Calculated properties

Crystal, Functional, Quasi-harmonic atomic volume at 300 K (HSE06) [A^3/atom], Fraction of the positive contribution to thermal expansion canceled by modes with negative Grüneisen parameters at 300 K (HSE06) [%], observed
hexagonal tantalum disilicide, first-order quasi-harmonic phonons in HSE06 (with r2SCAN's k-mesh correction), 14.51, 0.00, volume = 14.47 Å³/atom (diffraction)